{"formula": "BGaNb2", "sg": "P6_3/mmc", "xc": "r2SCAN", "wavelength of the dip in R(λ) [nm]": 550, "R at the reflectance dip [%]": 45}
{"formula": "Se2W", "sg": "P-6m2", "case": "-3% isotropic strain within the (0001) plane", "xc": "r2SCAN+D3(BJ)", "electron band mass [m_e]": 0.44}
{"formula": "Ga5PtV6", "sg": "Immm", "xc": "r2SCAN", "ΔEf [eV atom⁻¹]": -0.4}
{"formula": "AsNbSe5", "case": "titanium on the niobium site in a sheet, substituted fraction x = 1/4", "xc": "r2SCAN", "cell length a [Å]": 3.612, "lattice parameter b [Å]": 10.98, "vertical height h between the lowest and highest atoms [Å]": 7.511, "avg. dopant–NN distance (8 neighbors) [Å]": 2.670, "areal strain based on area per atom [%]": -0.021}
{"formula": "film of SiO2(001) [I-42d] on NaLuS2(10-14)", "xc": "r2SCAN+rVV10", "shortest film–substrate distance [Å]": 2.06}
{"formula": "In2Sc2Se", "sg": "R-3m", "xc": "PBEsol", "magnetization M [μ_B/atom]": 0.0}
{"formula": "Pd2Pt5Zn", "sg": "I4/mmm", "case": "-2.4% isotropic strain within the (100) plane", "xc": "r2SCAN", "calculated Eg [eV]": 0.0}
{"formula": "C9H15N5O3", "sg": "P-1", "xc": "r2SCAN+rVV10 shifted to the HSE06 gap", "direct absorption onset at α = 1 μm⁻¹ [eV]": 3.96, "calculated onset energy in excess of the band gap Eg [eV]": 0.92, "direct absorption onset at α = 10 μm⁻¹ [eV]": 4.05, "direct absorption coefficient at 589 nm [per μm]": 0.00, "ideal solar cell efficiency for a 0.5 μm thick absorber with direct absorption only [%]": 1.0}
{"formula": "CrFe4Ga", "sg": "Imma", "xc": "r2SCAN", "g(EF) [per eV per atom]": 0.61}
{"formula": "Ca4F2O3", "sg": "C2/m", "case": "(110) surface, d_slab = 12.6 Å", "xc": "HSE03", "surface electron affinity (EA) [eV]": 1.4}
{"formula": "2H-S2Ta", "case": "uniaxial [11-20] strain of +3%", "xc": "HSE06+D3(BJ)", "lowest zone-centre optic mode frequency (negative when imaginary) [cm^-1]": 33.27}
{"formula": "Ni4Sc3Si4", "sg": "Immm", "xc": "r2SCAN", "unscreened Drude plasma frequency ħω_p [eV]": 2.81, "minimum unscreened ħω_p over polarizations [eV]": 2.12, "solar absorptivity of the opaque material [%]": 49, "visible light transmittance of a 10 nm film [%]": 23, "mean imaginary part of the interband dielectric function from 800 to 2500 nm": 22}
{"formula": "Be", "sg": "P6_3/mmc", "xc": "HSE06", "K0 [GPa]": 125, "experiment": "bulk modulus 115 GPa (hcp, powder, 300 K, X-ray diffraction under compression)"}
{"formula": "AuCu3-type MgPd3", "xc": "r2SCAN", "magnetization M [μ_B/atom]": 0.0}
{"formula": "BaLaNO5Ti2", "sg": "Pmc2_1", "xc": "r2SCAN", "magnetization M [μ_B/atom]": 0.0}
{"formula": "Se2Ta2Te", "sg": "P2_1/m", "xc": "HSE06", "calculated Eg [eV]": 0.0}